Calculated properties

According to DFT-r2SCAN, AlMgPt2 in Fm-3m, #225 has a volume per atom of 14.8 Å^3/atom.
At the DFT-PBEsol level, Al4CoTi in Amm2, #38 shows a volume per atom of 14.2 Å^3/atom.
Experimentally, CaSc2O4 (Pnma) has a volume of 12.20 Å³/atom (diffraction). According to rigid-ion Morse (force field), calcium scandium oxide (CaSc2O4) in Pnma, #62 has a volume per atom of 11.8 Å^3/atom.
According to DFT-r2SCAN, ZnV2N4 in Fd-3m has a volume per atom of 10.0 Å^3/atom.
At the r²SCAN+SOC level, Ag5AsSc in P4/mmm, #123 (+1% biaxial strain in the (001) plane) shows a volume per atom of 19.4 Å^3/atom.
At the HISS level, Ga2MgN4Si in Pmm2, #25 shows a volume per atom of 10.8 Å^3/atom.
At the PET-OMAD-S (machine-learned potential) level, In2Al2P3As in P-4m2 shows a volume per atom of 23.4 Å^3/atom.
At the MACE-MPA-0 (machine-learned potential) level, HfTaGaC in P-3m1 shows a volume per atom of 15.5 Å^3/atom.
In experiments on unstrained CaF2 (Fm-3m), the volume is 13.50 Å³/atom (100 K, diffraction). According to WC, CaF2 in Fm-3m (-1% uniaxial strain along [110]) has a volume per atom of 13.2 Å^3/atom.
At the r²SCAN+rVV10 level, Cl2CsO3SeY in P21/c, #14 shows a volume per atom of 24.6 Å^3/atom.
At the B3LYP level, Li2PbSe3 in Imm2, #44 shows a volume per atom of 27.8 Å^3/atom.
At the DFT-r2SCAN level, SmErPt in Pnma shows a volume per atom of 25.0 Å^3/atom.
According to DFT-r2SCAN, Co3Ge in Fm-3m, #225 has a volume per atom of 11.3 Å^3/atom.
According to DFT-r2SCAN, lanthanum sulphate (La2(SO4)3) in R-3c, #167 has a volume per atom of 19.6 Å^3/atom.
According to DFT-r2SCAN, CsNbS3 in Amm2 (remark: doubtful: it relaxed to a cell whose proportions differ from the given one's by over 8%) has a volume per atom of 30.3 Å^3/atom.
According to DFT-PBEsol, Y2La2O in P4/mmm has a volume per atom of 24.6 Å^3/atom.